The measured atomic electron affinity of gold (Au) is 2.31 eV. The element nickel (Ni) has an atomic electron affinity of 1.16 eV.